Task: estimate the r²SCAN result for LaMnNi4 (space group Cmmm).
Answer: density 8.03 g/cm3, formation energy with respect to competing phases 19 meV/atom, cohesive energy 4.55 eV per atom and N(E_F) 0.63 per eV per atom

Measurements on WO2 (P21/c) find a volume of 11.09 Å³/atom (diffraction).
Q: What does GGA-PBEsol give for rutile WO2?
A: The V/N is 10.9 Å³/atom.

Task: estimate the r²SCAN+rVV10 result for orthorhombic KNb2Se4 (space group Pnnm).
Answer: ΔE_f -1.18 eV per atom

Q: What does derived from the RPA on formation and cohesion (on PBEsol's orbitals) give for monoclinic Mg2Ru5Sn3 (space group C2/m)?
A: The RPA formation energy per Mg atom is -0.94 eV.

Task: estimate the r²SCAN result for cubic Cs2BiPaO6 (space group Fm-3m).
Answer: total magnetic moment per atom 0.00 μB/atom

Q: What does r²SCAN+rVV10 give for tetragonal LiNbN2 (space group I4_1/amd)?
A: The density is 5.32 g/cm3, the formation energy with respect to competing phases is -32 meV/atom and the cohesive energy is 5.67 eV per atom.

Q: What does LDA give for trigonal HfMoSi (space group P3m1)?
A: The ΔE_f is -0.14 eV per atom.

In the lab, unstrained AlAs (zincblende, F-43m) shows a density of 3.76 g/cm³ (calculated from lattice parameter).
Task: estimate the GGA-PBEsol result for cubic AlAs (biaxial ε_∥ = -2.4%, (110) plane).
Answer: density 3.826 g/cm3, average nearest-neighbor distance ⟨d_NN⟩ 2.421 Å, shortest Al–neighbor distance in the first coordination shell 2.421 Å, longest Al–X distance (X = first-shell neighbor) 2.443 Å and out-of-plane strain normal to (110) 1.671 %

Q: What does r²SCAN+U give for LiCrO2 (space group P63mc)?
A: The density is 4.30 g/cm3 and the formation energy with respect to competing phases is 18 meV/atom.

In experiments on unstrained BN (zincblende, F-43m), the bulk modulus is 382 GPa (angle-dispersive XRD).
Q: What does GGA-PBEsol give for c-BN (biaxial ε_∥ = -2%, (111) plane)?
A: The B_0 is 440 GPa.

Task: estimate the r²SCAN+rVV10 result for Y2CBr2 (space group P-3m1).
Answer: density 4.90 g/cm3, formation energy with respect to competing phases -31 meV/atom and cohesive energy 5.43 eV per atom

Task: estimate the MACE-MPA-0 (machine-learned potential) result for bronze-phase TiO2 (biaxial ε_∥ = -1.2%, (010) plane).
Answer: total energy per atom referenced to zero strain 2.895 meV/atom and average in-plane stress (σ_xx + σ_yy)/2 (tensile > 0) -3.199 GPa

Task: estimate the r²SCAN result for SbCoNi2O6 (space group R3).
Answer: largest on-site spin moment 1.640 Bohr magnetons

Q: What does GGA-PBEsol give for cubic YPd2Cd (space group Fm-3m)?
A: The density is 9.28 g/cm3 and the N(E_F) is 0.51 per eV per atom.

Q: What does WC give for zinc-blende ZnSe (space group F-43m) (+1% biaxial strain in the (110) plane)?
A: The total energy per atom referenced to zero strain is 1.378 meV/atom and the average in-plane stress (σ_xx + σ_yy)/2 (tensile > 0) is 1.202 GPa.

Measurements on AuCu3 (Pm-3m) find a = 3.749 Å (AuCu3 I type (L1_2)).
Q: What does GGA-PBEsol give for L12 AuCu3 (space group Pm-3m)?
A: The cell length a is 3.715 Å, the density is 12.55 g/cm3, the average nearest-neighbor distance ⟨d_NN⟩ is 2.627 Å and the average nearest-neighbor distance around Au (CN = 12) is 2.627 Å.

In experiments on LaPtGe (tI12 (LaPtSi type), I41md), the band gap is 0 eV (a metal, no gap).
Q: What does r²SCAN give for orthorhombic LaPtGe (space group Amm2)?
A: The theoretical bandgap energy is 0.00 eV.

Task: estimate the HSE result for Cd2Al3O6 (space group I-43m).
Answer: theoretical direct gap E_g^dir 4.14 eV

Q: What does r²SCAN give for cubic Ca(OH)F (space group P2_13) (gap: HSE06, wavelength: 193, thickness: 500)?
A: The theoretical Kane energy parameter of the lowest vertical band-to-band transition is 4.09 eV.

Q: What does r²SCAN+rVV10 give for monoclinic Ba3In2I8 (space group C2)?
A: The ΔE_f is -1.56 eV per atom.

Task: estimate the GGA-PBE result for tetragonal ScAg2 (space group I4/mmm) (remark: without LO-TO splitting).
Answer: maximum zone-center phonon frequency (no LO-TO splitting) 204 cm^-1

Experimentally, CoH (Fm-3m) has an ordered moment of 1.3 μB (powder, for Co).
Task: estimate the GGA-PBE result for CoH (space group P63/mmc).
Answer: largest local moment 1.27 Bohr magnetons, magnetization 1.18 T, magnitude of the spin polarisation of the Fermi-level density of states 71 % and energy of the lowest non-ferromagnetic order relative to the ferromagnetic state 48 meV per magnetic atom

Q: What does HSE give for orthorhombic ScOF (space group Imma)?
A: The theoretical direct gap E_g^dir is 5.98 eV.

Experimentally, NiAl (Pm-3m) has a volume of 11.96 Å³/atom (diffraction).
Q: What does GGA-PBEsol give for B2 NiAl (space group Pm-3m)?
A: The V/N is 11.7 Å³/atom.

Task: estimate the HSE result for hexagonal K3FeTe2O9 (space group P6_3/mmc).
Answer: largest local moment 4.10 Bohr magnetons and magnetization 0.00 T

Q: What does derived from perturbation theory for the dielectric response (r²SCAN) give for monoclinic PdGe2Se2S2 (space group P2/m)?
A: The in-plane birefringence is 0.449.

Task: estimate the PBE0@PBE result for rhombohedral BaHgO2 (space group R-3m) (biaxial ε_∥ = -0.5%, (0001) plane).
Answer: theoretical bandgap energy 4.65 eV

Task: estimate the r²SCAN+rVV10 result for Zn3BeTe4 (space group I-42m).
Answer: lowest zone-centre optical mode frequency 62 cm^-1 and highest optical phonon frequency for q → 0 including the nonanalytic term 448 cm^-1

Task: estimate the r²SCAN result for LiCa4B3N6 (space group Im-3m).
Answer: m_e* 0.44 m_e

Task: estimate the r²SCAN result for hexagonal BaCu3Te3 (space group P6_3/m).
Answer: electron group velocity at the Fermi surface 3.06 10⁵ m/s

Q: What does r²SCAN+rVV10 give for monoclinic MgMn2P2 (space group P2_1/m)?
A: The V/N is 17.9 Å³/atom.

Q: What does HSE give for tetragonal Rb2AgPdCl5 (space group P4/mmm)?
A: The ΔE_f is -1.32 eV per atom.